First-principles data

At the r2SCAN+rVV10 level, a-Ge43Te38Se19 (remark: a learned potential made the glass) shows a mass density (ρ) of 5.19 g/cm^3.
According to r2SCAN+SOC, CaSc2S4 in Fd-3m, cubic has a spin-orbit splitting energy Δ_0 of the valence band of 0.087 eV, a spin-orbit-induced spin splitting in the valence band of 0.00 meV, a VB spin-splitting coefficient α of 0.00 eV Å, a conduction-band spin splitting of 0.00 meV and a spin-splitting coefficient α_CB of 0.00 eV Å.
According to DFT (PBEsol), a neutral Te self-interstitial in Cd2Zn4SeTe5 in P3m1, trigonal (supercell size: 36 atoms, reference: pure elements) has a defect formation enthalpy ΔH_f of 1.85 eV.
At the r2SCAN meta-GGA level, YPd2Sb in Fm-3m shows a N(E_F) with SOC of 0.30 per eV per atom.
According to r2SCAN meta-GGA, NbVCo in Cmcm, orthorhombic has a bulk modulus K of 202 GPa.
At the r2SCAN+rVV10 level, La2YMgN in P4/mmm shows an EFG V_zz (Mg) of 0.83 ×10²¹ V/m², a magnesium electric field gradient (EFG) asymmetry parameter of 0.00, an abs(C_Q) for Mg of 4.01 MHz, a Mg NQR frequency ν_NQR (highest line) of 1.20 MHz, an EFG V_zz (N) of -0.38 ×10²¹ V/m² and a nitrogen electric field gradient (EFG) asymmetry parameter of 0.00.
At the r2SCAN+U level, Zn2MnTa2O8 in C2/c, monoclinic shows an average spin moment m_s per Mn site including the moments it induces of 5 μB.
According to HSE06 hybrid DFT, Ni3PtAl8 in Pm-3m has an E_form of -0.60 eV per atom.
At the r2SCAN meta-GGA level, La2OSeF2 in P63/m (at 300 K) shows a median MFP of heat-carrying phonons of 25 nm, a median group velocity v_g of the heat carriers of 2.1 km/s and a median lifetime of heat-carrying phonons of 11 ps.
At the DFT (PBEsol) level, Nb7Cr in I4/mmm, tetragonal shows a mean atomic volume of 16.7 Å^3/atom.
According to r2SCAN meta-GGA, Sm2Al3Ge4 in Cmce, orthorhombic has a ρ × λ (worst axis) of 61.5 ×10⁻¹⁶ Ω m².
At the r2SCAN meta-GGA level, NaBS2O8 in P2/c (at 300 K) shows a third- to second-order force ratio F_3/F_2 in percent at classical thermal displacements of 13.
At the DFT (PBEsol) level, Y4BiS3 in I4/mmm, tetragonal shows a mean atomic volume of 23.1 Å^3/atom.
According to r2SCAN meta-GGA, SrRhC2 in P41, tetragonal has a mean imaginary dielectric constant ε₂ due to interband transitions at wavelengths of 800 to 2500 nm of 15.
According to vdW-DF-cx, CsKAgSb in P21/m, monoclinic (-1.2% (001) biaxial strain) has a theoretical minimum direct band gap of 1.131 eV.
At the r2SCAN meta-GGA level, LaNi3Pd2 in P6/mmm, hexagonal shows an ε_2^inter(3 eV) of 12 and an ε_2^inter(5 eV) of 6.5.
At the r2SCAN meta-GGA level, the (114) surface of TaMo7 in Immm shows a specific surface energy of 3.05 J/m².
At the r2SCAN+rVV10 level, Pm-3m TiRe(100) grown on Fm-3m HoTe(100) shows a work of separation (WoS) of 3.01 J/m², a minimum interfacial distance of 2.77 Å and a ΔΦ (TiRe relative to HoTe) of 1.34 eV.
At the r2SCAN+rVV10 with HSE06 band edges level, interstitial Zn in CdZn2Te3 in Cc shows a trap level E_t − E_v (2+/+) of 1.26 eV, a trap depth E_c − E_t (2+/+) of 0.75 eV, a trap level E_t − E_v (+/0) of 1.42 eV and a trap depth E_c − E_t (+/0) of 0.59 eV.
According to r2SCAN+rVV10, Ba7SbS5 in Cmcm, orthorhombic has a Ba 5d contribution to N(E_F) in states per eV per Ba atom of 0.28, a Sb 5s contribution to N(E_F) in states per eV per Sb atom of 0.005, a Sb 5p contribution to N(E_F) in states per eV per Sb atom of 0.048 and a S 3p contribution to N(E_F) in states per eV per S atom of 0.012.
According to r2SCAN meta-GGA, Ti2RhPtAl2 in P-6m2 has a volume-normalised absorption cross-section of a small spherical particle in water over 400–700 nm of 16 μm²/μm³ and a volume-normalised absorption cross-section of a small spherical particle in water over 700–1350 nm of 4.8 μm²/μm³.
At the DFT (PBEsol) level, La3Co2Ga3 in C2/m, monoclinic shows an E_form of -0.50 eV per atom.
At the WC level, Ag2AuIn in F-43m, cubic (remark: doubtful) shows an average band velocity magnitude at E_F of 13.37 10⁵ m/s.
Measurements on V2AlC (211 MAX phase, P63/mmc) find a Debye temperature of 696 K (from elastic constants). Measurements on V2AlC (P63/mmc) find a longitudinal speed of sound of 7.989 km/s (polycrystal, ultrasonic speeds of sound) and a transverse speed of sound of 4.91 km/s (by ultrasonic pulse echo, on a polycrystal). According to r2SCAN meta-GGA, V2AlC in R3m (remark: metallic, and in good metals electrons carry most of the heat) has a κ_e (Wiedemann–Franz, 300 K) of 39 W/m·K, a Pugh's ductility index (B/G) of 1.37, a longitudinal sound velocity of 8.62 km/s, a shear sound velocity of 5.24 km/s, an average sound velocity of 5.79 km/s, a T_Debye of 757 K and a minimum phonon thermal conductivity of 2.0 W/m·K.
According to r2SCAN+rVV10, PtSnSe3 in P1 (Cm order) has a N(E) within ~0.4 eV of E_F of 0.304 states/eV per atom.
According to HSE06 hybrid DFT, the YGaO3(001) surface in C2/c, monoclinic (O termination above O and O, from the bulk band edges) has a surface ionization potential of 7.00 eV.
At the HSE06+SOC level, holes in chalcopyrite ZnSnN2 in I-42d shows a thermoelectric power (TEP) at 300 K with doping of 1e+18 per cubic centimetre of 609 μV K⁻¹, a thermoelectric power (TEP) at 300 K with doping of 1e+19 per cubic centimetre of 412 μV K⁻¹, a thermoelectric power (TEP) at 300 K with doping of 1e+20 per cubic centimetre of 224 μV K⁻¹ and a thermoelectric power (TEP) at 300 K with doping of 1e+21 per cubic centimetre of 78 μV K⁻¹.
At the r2SCAN+rVV10 level, GaS in C2/m, monoclinic shows an rms atomic displacement of gallium per Cartesian direction at 298 K of 0.106 Å and an rms atomic displacement of sulfur per Cartesian direction at 298 K of 0.105 Å.
According to HSEsol, LaScZr2P4 in P2/m (1 + 1 superlattice) has a theoretical E_g of 0.00 eV.
At the r2SCAN meta-GGA level, Al5O3N3 in Pmm2 (at 600 K) shows a lattice thermal conductivity κ_L of an individual 100 nm crystallite along the a axis of 38 W/m·K, a b-axis κ_ph within one 100 nm crystallite of 9.3 W/m·K and an intragrain lattice thermal conductivity along c for a grain size of 100 nm of 16 W/m·K.
According to r2SCAN meta-GGA, SrCa2GeN in P4/mmm has a stiffness matrix element C11 of 104 GPa, a stiffness matrix element C12 of 47.0 GPa, a stiffness matrix element C13 of 22.1 GPa, a stiffness matrix element C33 of 103 GPa, a stiffness matrix element C44 of 36.9 GPa and a stiffness matrix element C66 of 47.9 GPa.
According to r2SCAN meta-GGA, NaErO2 in C2/c, monoclinic has a stiffness matrix element C44 of 75.2 GPa, a stiffness matrix element C55 of 74.6 GPa, a stiffness matrix element C66 of 86.4 GPa, a stiffness matrix element C15 of -6.9 GPa, a stiffness matrix element C25 of -3.2 GPa and a stiffness matrix element C35 of -23.6 GPa.